DFT results

| formula | symmetry | system | functional | remark | result | lab value |
|---|---|---|---|---|---|---|
| AlAu2Mg | P4/mmm, tetragonal | - | r2SCAN | - | DOS(EF) 0.24 per eV per atom | - |
| In4Bi2S9 | P-3c1, trigonal | In-on-Bi antisite defect (In_Bi), in the growth that favours it most | r2SCAN with HSE06 band edges | further charges may be stable | defect formation enthalpy with the Fermi energy at midgap -0.04 eV | - |
| CoPuSb | F-43m, cubic | - | r2SCAN | - | E_hull 126 meV per atom; E_coh per atom 4.06 eV atom⁻¹; theoretical density 10.81 g/cm³; SOC-corrected formation energy -0.567 eV atom⁻¹ | - |
| RbPdPS4 | I4/mcm | - | r2SCAN+rVV10 | - | conduction-band density-of-states effective mass 1.5 mₑ; effective density of states for electrons at T = 300 K 4.4e+19 cm⁻³; energy separation to the next conduction band 0.45 eV; effective hole mass 2.5 mₑ; valence-band density-of-states effective mass 2.9 mₑ; effective density of states in the valence band at 300 K 1.2e+20 cm⁻³ | - |
| CrTl2LiCl6 | P-3m1, trigonal | - | r2SCAN+U+rVV10 | - | electric field gradient Vzz at Cr -0.027 ×10²¹ V/m²; Cr-site field-gradient asymmetry parameter 0.16; size of the Cr NMR quadrupolar coupling CQ 0.097 MHz; highest Cr NQR frequency 0.049 MHz; electric field gradient Vzz at Cl 9.77 ×10²¹ V/m²; Cl-site field-gradient asymmetry parameter 0.18 | - |
| ZnSc2Si | P21/m, monoclinic | - | r2SCAN | - | electric field gradient Vzz at Zn 1.65 ×10²¹ V/m²; Zn-site field-gradient asymmetry parameter 0.43; size of the Zn NMR quadrupolar coupling CQ 4.88 MHz; highest Zn NQR frequency 1.42 MHz; electric field gradient Vzz at Si -0.37 ×10²¹ V/m²; Si-site field-gradient asymmetry parameter 0.46 | - |
| VMg2N3 | Cmc21, orthorhombic | H at an interstitial site (H_i) | r2SCAN with HSE06 band edges | - | trap level Et − Ev (1+/0) 2.44 eV; trap depth Ec − Et (1+/0) 0.61 eV | - |
| lanthanum gallium silicate | P3, trigonal | - | r2SCAN | - | vibrational contribution to the free energy at 50 K 68 meV per atom; vibrational contribution to the free energy at 100 K 66 meV per atom; vibrational contribution to the free energy at 200 K 55 meV per atom; vibrational contribution to the free energy at 298 K 37 meV per atom; vibrational contribution to the free energy at 600 K -53 meV per atom; vibrational contribution to the free energy at 1000 K -228 meV per atom | - |
| HfInLiBr6 | P-31c, trigonal | - | r2SCAN+rVV10 | - | NN Hf–Br separation 2.61 angstrom; NN Li–Br separation 2.71 angstrom; NN In–Br separation 3.20 angstrom | - |
| BaRuInP | P4/nmm | - | r2SCAN+rVV10 | - | ε″ (interband, 3 eV) 7.1; ε″ (interband, 5 eV) 7.1 | - |
| ScCuSrS3 | Cmcm, orthorhombic | Sc vacancy (V_Sc), in the growth that favours it most | r2SCAN with HSE06 band edges | - | E_form at the VBM (q = -3) 3.81 eV | - |
| Ag2HgSiTe4 | I-42m | Pt on Ag's site | the study of a defect (r2SCAN+rVV10, along one configuration coordinate) | - | defect luminescence FWHM at 300 K 0.17 eV | - |
| Mg3Ba2F10 | C2/m, monoclinic | - | r2SCAN | - | net magnetic moment μ 0.00 μ_B/atom | - |
| TiAl4La4SrO15 | Cmmm, orthorhombic | electron transport | HSE06+SOC | - | peak τ-scaled power factor σS²/τ at 300 K 12 ×10¹⁰ W/(m K² s); peak τ-scaled power factor σS²/τ at 600 K 23 ×10¹⁰ W/(m K² s); peak τ-scaled power factor σS²/τ at 900 K 31 ×10¹⁰ W/(m K² s) | - |
| PdLi25Te13 | Pmmm, orthorhombic | - | r2SCAN | - | volume per atom 22.9 Å^3/atom | - |
| SiGe | - | Fe_i diffusion, ordered zinc-blende, +1 charge state, unpaired electrons: 3 | RPA+ on r2SCAN's orbitals | The search reached its limit of time before it had tried every likely hop, so a lower path is likelier than usual | 3D migration barrier 0.58 eV | - |
| Hf2InTe4 | P2/m, monoclinic | - | r2SCAN+rVV10 | - | DOS(EF) 0.37 per eV per atom | - |
| Fm-3m ScS(100) on P63/mmc Ti3AlC2(0001) | - | - | r2SCAN+rVV10 | - | ideal work of separation 2.51 J/m²; shortest interatomic distance across the interface 2.56 angstrom; work function difference (ScS minus Ti3AlC2) -2.03 eV | - |
| GaSr6N | C2/m, monoclinic | - | r2SCAN+rVV10 | - | computed band gap 0.00 eV | - |
| Zr8O3N | C2/m, monoclinic | - | r2SCAN | - | orbital-resolved DOS at EF for Zr 4d (eV⁻¹ per Zr atom) 0.36; orbital-resolved DOS at EF for O 2p (eV⁻¹ per O atom) 0.035; orbital-resolved DOS at EF for N 2p (eV⁻¹ per N atom) 0.039 | - |
| B1 indium(III) nitride | - | -2.4% biaxial strain in the (001) plane | LDA | without LO-TO splitting | highest Γ-point phonon frequency 371 cm⁻¹ | InN (F-43m): highest zone-centre phonon 457 cm⁻¹ (film, Raman scattering) |
| RhCo2YB2 | Cmmm, orthorhombic | - | r2SCAN | - | largest magnetic moment from the spin density integrated over an atomic sphere 0.72 μ_B; ΔE (lowest non-altermagnetic order minus lowest altermagnetic order) -12 meV per magnetic atom | - |
| beryllium sulphide | P-3m1, trigonal | - | PBEsol+D3(BJ) | - | min. optical phonon freq. at Γ (imag. as negative) 166.0 cm⁻¹ | - |
| P incorporated on the As sublattice at the AlAs-on-GaAs(001) interface | - | 1.56×10¹⁴ per cm² | r2SCAN | - | E(solute at interface) − E(solute in bulk GaAs) -0.11 eV; E(solute at interface) − E(solute in bulk AlAs) 0.00 eV; impurity transfer energy from bulk GaAs to bulk AlAs -0.11 eV; change in band lineup (AlAs minus GaAs) 0.00 eV | - |
| SrAu5 | P6/mmm | on the lattice of SrPt5 | HSE06 | - | min. optical phonon freq. at Γ (imag. as negative) 31.66 cm⁻¹ | - |
| AuCoSe4 | P2/m, monoclinic | - | r2SCAN | - | reflectivity for light of wavelength 450 nm 46 %; reflectivity for light of wavelength 550 nm 50 %; reflectivity for light of wavelength 633 nm 49 %; reflectivity for light of wavelength 650 nm 49 % | - |
| Ba4YCuW2O12 | P4/mmm | holes | HSE06+SOC | - | peak τ-scaled power factor σS²/τ at 300 K 21 ×10¹⁰ W/(m K² s); peak τ-scaled power factor σS²/τ at 600 K 36 ×10¹⁰ W/(m K² s); peak τ-scaled power factor σS²/τ at 900 K 41 ×10¹⁰ W/(m K² s) | - |
| SnSr2Se3F2 | Pnma, orthorhombic | - | r2SCAN | - | conduction-band effective mass 0.73 mₑ | - |
| MoTiTe3F | P3m1, trigonal | - | r2SCAN+rVV10 | - | mean Ti Bader volume 12.3 Å^3; mean Mo Bader volume 15.8 Å^3; mean Te Bader volume 30.6 Å^3; mean F Bader volume 14.9 Å^3 | - |
| K2NaCoC6N6 | P21/c, monoclinic | - | r2SCAN | - | mean LO phonon frequency ωLO 21 meV | - |
| elpasolite Rb2KScF6 | Fm-3m | - | r2SCAN | - | conduction-band density-of-states effective mass 0.53 mₑ; effective density of states for electrons at T = 300 K 9.7e+18 cm⁻³; energy separation to the next conduction band 0.48 eV; effective hole mass 9.2 mₑ; valence-band density-of-states effective mass 24 mₑ; effective density of states in the valence band at 300 K 3e+21 cm⁻³ | - |
| TaLiO2 | P63/mmc, hexagonal | at 300 K | r2SCAN | - | median vg (heat carriers, highest-κ direction) 3.0 km s⁻¹; median lifetime of heat-carrying phonons along the direction of highest thermal conductivity 11 ps | - |